According to r²SCAN+D3(BJ), HfSnTe4 (space group P-3m1) (at 2 GPa) has a volume per atom of 29.8 Å³ per atom.
According to HSE, PdSe (space group P42/mmc) (at 1.5 GPa) has a volume per atom of 21.5 Å³ per atom. Measurements on PdSe (P42/mbc) at ambient pressure find a volume of 19.50 Å³/atom (153 K, diffraction).
At the PBE0 level, LiCl (space group P42/mnm) shows a volume per atom of 21.4 Å³ per atom. In the lab, LiCl (Fm-3m) shows a volume of 17.00 Å³/atom (diffraction).
At the r²SCAN level, BaMg9Pd3 (space group C2/m) shows a volume per atom of 21.4 Å³ per atom.